With r2SCAN, we obtain for BaPdGe [P2_13] a partial DOS of Ba 5d states at EF per eV and Ba atom of 0.21, a partial DOS of Pd 4d states at EF per eV and Pd atom of 0.11, a partial DOS of Ge 4s states at EF per eV and Ge atom of 0.013 and a partial DOS of Ge 4p states at EF per eV and Ge atom of 0.29.
With r2SCAN+rVV10, we obtain for Cu(111)/GeS2(001) a shortest nearest-neighbor distance across the interface of 2.20 Å and an interface dipole potential step ΔV of -0.169 eV.
With r2SCAN, we obtain for D022 TiAl3 an average phonon frequency of the Ti atoms of 250 1/cm and an average phonon frequency of the Al atoms of 269 1/cm.
With r2SCAN+rVV10 shifted to the HSE06 gap, we obtain for K2Ag2SrCl6 [C2/m] a n (E ∥ c, λ = 589 nm) of 1.68, a refractive index along the b axis at 589 nm of 1.69 and a refractive index along a* (λ = 589 nm) of 1.74.
With r2SCAN, we obtain for beta-Sn a real part of the dielectric function at 633 nm of -36 and an absorptive part ε2 of the complex permittivity for 633 nm light of 29.
With HSE06, we obtain for KCN [R3m] a calculated electronic band gap of 6.71 eV.
Calculations on ZnGaAlS2O2 [C2] (under biaxial strain of +1% in the (001) plane) with r2SCAN (remark: without LO-TO splitting) yield an ω_max(Γ) of 695 1/cm.
With r2SCAN, we obtain for Cs3BaI5 [Cm] a formation enthalpy of -1.84 eV per atom.
With r2SCAN, we obtain for Na3Sc3HfO8 [R-3m] an energy above the convex hull of 44 meV/atom, a cohesive energy of 6.17 eV per atom, a mass density of 4.46 g/cm3 and a formation energy with SOC of -3.211 eV per atom.
With HSE06, we obtain for Rb3BiCd2O6 [C2/m] a calculated direct band gap of 2.64 eV, a calculated band gap in the presence of spin-orbit coupling of 2.51 eV and a calculated smallest same-k valence-to-conduction gap with SOC of 2.66 eV.
Calculations on the (101) surface of YOF [Pnma] (ending in Y over F, from the bulk band edges) with HSE06 yield an E_vac − E_CBM of 0.08 eV.
Calculations on MgCd2Hg2Se5 [I-4m2] with HISS yield a calculated smallest direct gap of 1.311 eV, a hole eff. mass (directional harmonic avg.) of 0.299 m₀, a Hill shear modulus of 17.75 GPa, a Young's modulus E in the Hill approximation of 48.02 GPa, a C11 of 83.92 GPa and a C12 of 32.39 GPa.
With HSE06, we obtain for InSbSe3 [Pnma] a calculated electronic band gap of 1.63 eV. In experiments on it, the band gap is 0.92 eV (optical measurement).
Calculations on Ru2VIn [P4/mmm] with r2SCAN yield an elastic constant C11 of 342 GPa, an elastic constant C12 of 174 GPa, an elastic constant C13 of 168 GPa, an elastic constant C33 of 268 GPa, an elastic constant C44 of 106 GPa and an elastic constant C66 of 110 GPa.
With r2SCAN, we obtain for Ba4Ag2In [R-3m] a partial DOS of Ba 5d states at EF per eV and Ba atom of 0.58, a partial DOS of Ag 4d states at EF per eV and Ag atom of 0.028, a partial DOS of In 5s states at EF per eV and In atom of 0.019 and a partial DOS of In 5p states at EF per eV and In atom of 1.32.
With r2SCAN+rVV10, we obtain for KLaO2(0001)/AlInN2(010) [wurtzite (10-10)] a work of separation W_sep of 0.316 J/m^2, a shortest nearest-neighbor distance across the interface of 3.06 Å and an interface dipole potential step ΔV of -1.89 eV.